Q: What does the RPA on formation and cohesion (on r2SCAN's orbitals) give for Zr2Co2Zn (Immm) (remark: from hcp Zr and ferromagnetic hcp Co)?
A: The ΔEf^RPA is -0.29 eV atom⁻¹.

Q: What does r2SCAN+rVV10 give for amorphous B0.792N0.208:H (23 at.% H, density 2.078 g/cm³) (remark: a learned potential made the glass)?
A: The hydrostatic pressure is 4.612 GPa.

Task: estimate the DFT-r2SCAN result for the V-W-Mo compound V4W4Mo (#139).
Answer: free-carrier plasma energy without interband screening 6.22 eV, lowest of the three principal unscreened plasma energies 5.91 eV, lowest plasmon energy 16.02 eV, plasmonic quality factor −ε1/ε2 at 633 nm 0.09, solar absorptance at zero transmittance 35 % and daylight transmittance of a 10 nm film 18 %

Q: What does DFT-r2SCAN give for In2O3 (Pbcn)?
A: The ε(0) is 14.

Q: What does DFT-r2SCAN give for PbBiOsO6 (P-31c)?
A: The saturation magnetisation μ_0M_s is 0.086 T and the Fermi-level spin polarization is 100 %.

Q: What does DFT-r2SCAN give for the In-Sn compound In4Sn3 (#11)?
A: The mean atomic volume is 27 Å³ per atom.

Q: What does DFT-r2SCAN give for Ge2NY4 (#139)?
A: The imaginary part of the interband dielectric function at 3 eV is 9.4 and the imaginary part of the interband dielectric function at 5 eV is 9.6.

Q: What does r2SCAN+rVV10 give for C16H16O6 (P-1)?
A: The formation enthalpy is -0.3 eV atom⁻¹.

Q: What does r2SCAN+rVV10 give for the copper tantalum selenide Cu2Ta2Se5 (#164)?
A: The theoretical density is 8.17 g/cm3, the formation energy with respect to competing phases is 93 meV atom⁻¹, the cohesive energy is 4.90 eV atom⁻¹ and the total density of states (TDOS) at EF is 0.52 per eV per atom.

Q: What does r2SCAN+rVV10 shifted to the HSE06 gap give for ordered In0.25Ga0.75Te (#186)?
A: The RI at 589 nm (polarization ⊥ c) is 3.43 and the RI at 589 nm (along c) is 3.34.

Task: estimate the DFT-r2SCAN result for As4Ga7Sb3 (#160) (pressure: 4 GPa).
Answer: lowest q = 0 optical phonon frequency ν_opt (minus sign if imaginary) 30.72 1/cm

Q: What does DFT-r2SCAN give for Ga3Sn(BO3)4 (R32)?
A: The bulk modulus B is 190 GPa.

Task: estimate the DFT-HSE06 result for AgAs2In3S2 (#115).
Answer: Nv*K* for holes (HSE06) 0.7, HSE06 hole effective mass along the lightest direction 0.54 m_e, HSE06 hole effective mass along the heaviest direction 0.98 m_e, HSE06 minimum direct VB1–VB2 splitting near the VBM 0.08 eV, assured Nv*K* for holes (HSE06) 0.7 and assured hole density-of-states effective mass (HSE06) 0.51 m_e

Task: estimate the r2SCAN+U+rVV10 result for the cesium manganese iodide Cs2MnI4 (#11).
Answer: electric field gradient Vzz at Mn -0.73 ×10²¹ V/m², EFG asymmetry parameter η at the Mn site 0.89, magnitude of the Mn quadrupole coupling constant 5.81 MHz and highest zero-field quadrupole resonance frequency of the Mn nuclei 1.56 MHz

Task: estimate the GLLB-SC result for ZnZrN2 (I-42d).
Answer: calculated bandgap energy 3.8 eV

Q: What does r2SCAN with spin–orbit coupling give for electrons in the conduction band of barium copper phosphide BaCu2P4 (#70) (remark: The undoped crystal's own electrons and holes change the coefficient by 10 μV/K or more up to 10²¹ per cm³ at 300 K, up to 10²¹ at 600 K and up to 10²¹ at 900 K, and the second set's often at heavier doping and lower temperature too. Those values, of which some even have their sign reversed, hang on the overlap, and on giving electrons and holes the same relaxation time. r2SCAN can close a real gap. HSE06 gives these bands no gap)?
A: The thermopower at 300 K for a doping level of 1e+18 cm⁻³ is -1 μV K⁻¹, the thermopower at 300 K for a doping level of 1e+19 cm⁻³ is -2 μV K⁻¹, the thermopower at 300 K for a doping level of 1e+20 cm⁻³ is -4 μV K⁻¹ and the thermopower at 300 K for a doping level of 1e+21 cm⁻³ is -14 μV K⁻¹.

Task: estimate the r2SCAN+U result for Na2UCl6 (P42/mnm).
Answer: ab-plane hole mass 21 m_e

Task: estimate the DFT-r2SCAN result for the Ca-Cu-Ga compound Ca2CuGa7 (#99).
Answer: second-order elastic constant C11 106 GPa, second-order elastic constant C12 50.1 GPa, second-order elastic constant C13 40.1 GPa, second-order elastic constant C33 144 GPa, second-order elastic constant C44 34.0 GPa and second-order elastic constant C66 37.5 GPa

Q: What does DFT-r2SCAN give for the Ca-Pt compound CaPt5 (#191)?
A: The net magnetization is 0.0 Bohr magnetons per atom.

Task: estimate the r2SCAN+rVV10 result for the ruthenium vanadium oxide RuV2O7 (#74).
Answer: calculated bandgap energy 0.9 eV

Q: What does DFT-r2SCAN give for the (100) surface of Heusler YCu2In (Fm-3m) (ending in 2 Cu over YIn)?
A: The WF is 4.0 eV.

Task: estimate the DFT-r2SCAN result for the molybdenum manganese carbide Mo2Mn21C6 (#225).
Answer: Drude plasma frequency 1.13 eV, Fermi-surface rms average of vF 1.14 ×10⁵ m/s, ρ·λ 48.8 ×10⁻¹⁶ Ω m² and current spin polarization 47 %

Q: What does DFT (LDA) give for an yttrium substitutional on calcium in calcium palladium aluminum germanide Ca2Pd3Al4Ge (#115) (sublattice concentration 1/8)?
A: The near-Fermi-level density of states (DOS, window half-width ≈ 0.4 eV) is 0.466 states/eV per atom.

Task: estimate the DFT-r2SCAN result for Ga2SeSi (#122).
Answer: lowest q = 0 optical phonon frequency ν_opt (minus sign if imaginary) 74.21 1/cm, ⟨ε∞⟩ 11.05 and n_avg (long-wavelength limit, mean over directions) 3.324

Q: What does r2SCAN+rVV10 give for F-43m BP(110) on P-4m2 AlInP2(112) [zincblende (110)]?
A: The ideal work of separation (W_sep) is 1.68 J/m², the closest atomic contact across the interface is 1.96 Å and the potential step due to the interface dipole is 0.853 eV.

Task: estimate the r2SCAN with spin–orbit coupling result for the cesium calcium cadmium phosphide Cs2CaCdP2 (#115).
Answer: spin-orbit-induced spin splitting in the valence band 0.00 meV and conduction-electron spin splitting 0.00 meV

Q: What does DFT-r2SCAN give for GeLaNiSi2 (#107)?
A: The small-sphere absorption in water over the 400–700 nm range is 12 μm²/μm³ and the small-sphere absorption in water over the 700–1350 nm range is 4.2 μm²/μm³.

Task: estimate the DFT-r2SCAN result for Mg4O24Sc3Si8 (#3).
Answer: theoretical density 3.13 g/cm3

Task: estimate the DFT-r2SCAN result for the Hf-Pt-Au compound Hf2PtAu3 (#99).
Answer: CIE 1976 lightness 73, a* coordinate in CIELAB color space -2, yellowness (b*) -4 and C* 4

As measured, AuSn (P63/mmc) has a volume of 22.35 Å³/atom (diffraction).
Task: estimate the optB86b-vdW result for delta-AuSn.
Answer: mean atomic volume 23 Å³ per atom

Task: estimate the DFT-r2SCAN result for BLaNNi (#129).
Answer: bulk modulus B 158 GPa

Task: estimate the DFT-r2SCAN result for HfZr3Si8 (Cm).
Answer: mean separation ⟨d⟩ between hafnium and its 10 closest neighbors 2.797 Å and mean separation ⟨d⟩ between zirconium and its 10 closest neighbors 2.809 Å